cesium hydroxide (CsOH) (Pnma) was studied in r2SCAN, where its highest LO frequency of the IR-active modes equals 3631 cm⁻¹.

HfFeGe2 (P4/nmm) was studied in r2SCAN, where its magnitude of the spin contribution to the iron magnetic moment in the presence of SOC equals 2.87 μB.

Within r2SCAN shifted to the HSE06 gap + SOC, BiZrCl2 (P-1) is found to have a computed absorption edge offset above Eg of 0.06 eV, a direct absorption onset at α = 10 μm⁻¹ of 1.24 eV and an ideal solar conversion efficiency of a 0.5 micron thick PV cell without phonon-assisted absorption of 25.8 %.

cubic vanadium nitride was studied in PBE+D3, where its stiffness matrix element C33 equals 676 GPa, its stiffness matrix element C44 equals 127 GPa and its stiffness matrix element C66 equals 127 GPa. As measured, VN (Fm-3m) has a C44 of 133 GPa (film, line-focus acoustic microscopy).

TmMn6Sn6 (P6/mmm) was studied in r2SCAN (remark: 4f moments left out), where its net spin moment equals 0.00 Bohr magnetons per atom.

Within r2SCAN, Hf2TiPtN (P4/mmm) is found to have a site-averaged Ti spin moment (incl. induced contributions) of 0.29 μB.

Sc5Co (C2/m) was studied in r2SCAN, where its magnetisation μ0M equals 0.079 T and its spin polarization of the density of states at the Fermi level equals 34 %.

GdY2Cu3In3 (Amm2) was studied in r2SCAN, where its net spin moment equals 0.00 Bohr magnetons per atom.

Within HSE06 + SOC, Ba3In2P4 (C2/c) is found to have a σ/τ (undoped, 900 K) of 8.7e-05 ×10¹⁸ per Ω m s.

Pd2ZnSi (Cmcm) was studied in r2SCAN (remark: metallic, and in good metals electrons carry most of the heat), where its bulk/shear modulus ratio equals 3.28, its longitudinal sound velocity vL equals 4.85 km/s, its vt equals 2.26 km/s, its mean sound speed equals 2.54 km/s, its Debye temperature equals 313 K and its amorphous limit of the lattice thermal conductivity equals 0.89 W m⁻¹ K⁻¹.

Sr2Ca2Bi2O (I4/mmm) was studied in r2SCAN+rVV10, where its convex hull distance ΔE_hull equals 0.0 meV/atom, its cohesive energy of the solid equals 4.13 eV/atom, its mass density equals 5.78 g/cc and its formation energy E_f calculated with spin–orbit coupling (SOC) equals -1.782 eV/atom.

LaTa3O9 (Pnma) was studied in r2SCAN, where its O 2p orbital occupancy per atom equals 4.9 and its occupied O 2p band centre relative to the VBM equals -2.55 eV.

Within r2SCAN, P substituting for As at the Pd(001)/GaAs(001) interface (incorporated dose: 1.56x10^14 at/cm2) (remark: an idealized interface; this method failed its lab check on Si and Ge) is found to have an interfacial segregation energy relative to bulk GaAs of -0.03 eV and an electron Schottky barrier height shift, doped minus undoped of 0.00 eV.

Mg14TiCu (Amm2) was studied in r2SCAN, where its electron population outside the atomic regions per formula unit equals 1.28.

Within r2SCAN+rVV10 with HSE06 band edges, the point defect V_N in PNF2 (Cmc2_1) is found to have an E_ZPL (hole capture, initial charge -1) of 3.88 eV, a lattice relaxation energy for hole capture by the -1 charge state of 1.33 eV, a mean phonon energy Eph for capture of a hole by the -1 charge state of 67 meV, a classical NMP hole-capture barrier (initial charge state -1) of 1.22 eV, a luminescence peak if a centre of charge -1 captures a hole radiatively of 2.55 eV and a spectral width of the emission at T = 300 K (h⁺ capture, initial q = -1) of 0.76 eV.

Within r2SCAN, ScWC2 (P6_3/mmc) is found to have a plasma energy of 4.22 eV, a Fermi velocity vF (rms) of 3.17 ×10⁵ m/s, a product of resistivity and mean free path of 9.66 ×10⁻¹⁶ Ω m², a minimum plasma frequency of 3.24 eV, a Drude plasma energy (maximum over directions) of 4.63 eV and a ρλ product along the best axis of 7.66 ×10⁻¹⁶ Ω m².

Within r2SCAN, a self-trapped hole (STH) in RuIn3 (P4_2/mnm) (remark: no self-trapped carrier was found) is found to have a self-trapping energy of 0.00 eV.

Within r2SCAN+U, TlPu2Br6 (P-31m) is found to have a net spin moment of 1.22 Bohr magnetons per atom.

Zr5Ge3 (P6_3/mcm) was studied in r2SCAN, where its shear elastic modulus equals 80 GPa and its Young modulus equals 200 GPa.

Y3Cu4Si4 (Immm) was studied in r2SCAN, where its volume equals 16.7 Å³ per atom.

Within r2SCAN, Sr2NiSn8 (P4/mmm) is found to have a volume-normalized absorption cross section of a small nanosphere in water (400–700 nm) of 12 μm²/μm³ and a volume-normalized absorption cross section of a small nanosphere in water (700–1350 nm) of 2.2 μm²/μm³.

Fe2Pd6Al (Fmmm) was studied in r2SCAN, where its ρλ along the worst axis equals 15.1 ×10⁻¹⁶ Ω m² and its spin polarization of the current equals 66 %.

Within r2SCAN, the (101) surface of La2BiCuS5 (Pnma) (ending in half a plane of S over S, from the bulk band edges) is found to have a surface electron affinity of 4.55 eV.

ZnGa2Se4 (P-42m) was studied in r2SCAN shifted to the HSE06 gap, where its computed absorption edge offset above Eg equals 0.07 eV, its direct absorption onset at α = 10 μm⁻¹ equals 3.24 eV, its linear absorption coefficient (direct transitions, 589 nm) equals 0.00 per μm and its ideal solar conversion efficiency of a 0.5 micron thick PV cell without phonon-assisted absorption equals 16.9 %.

the (01-1) Ca2Fe3O8 surface (P-1) (O termination above O and Ca, from the bulk band edges) was studied in HSE06, where its surface electron affinity equals 4.54 eV.

Within r2SCAN, La2MnAgAs2O2 (P-4m2) (at T = 300 K) is found to have a size of cubic forces relative to harmonic forces in per cent for classical thermal motion of 18, a four-phonon percentage of the total scattering rate of heat-carrying phonons of 9 and a percentage contribution of tunneling to thermal conductivity of 3.

Within r2SCAN, Pt7Cu3 (C2/m) is found to have a minimum platinum–copper bond distance d_min of 2.66 Å and a nearest-neighbour Pt–Pt distance of 2.70 Å.

Sr3CaAu4P4 (C2/m) was studied in r2SCAN+SOC, where its volume equals 22.4 Å³ per atom.

Within HSE06 + SOC, electrons in Ba3MgNb2O9 (P-3m1) is found to have a Seebeck coefficient (1e+18 cm⁻³ doping, 300 K) of -498 uV/K, a Seebeck coefficient (1e+19 cm⁻³ doping, 300 K) of -306 uV/K, a Seebeck coefficient (1e+20 cm⁻³ doping, 300 K) of -164 uV/K and a Seebeck coefficient (1e+21 cm⁻³ doping, 300 K) of -96 uV/K.

Within PBEsol, K4ZnSb2 (R-3m) is found to have a softest optical mode frequency at q = 0 (negative if unstable) of 25.14 cm⁻¹.

Within r2SCAN, LaIrSn2 (Immm) is found to have a La 5d orbital occupancy per atom of 2.2, a normalized first moment of the occupied La 5d projected density of states about EF of -2.37 eV, a La 4f orbital occupancy per atom of 0.2, a normalized first moment of the occupied La 4f projected density of states about EF of -1.61 eV, an Ir 5d orbital occupancy per atom of 8.2 and a normalized first moment of the occupied Ir 5d projected density of states about EF of -2.50 eV.

Within HSE06, KNiAu3C6N6 (P312) is found to have a net spin moment of 0.12 Bohr magnetons per atom.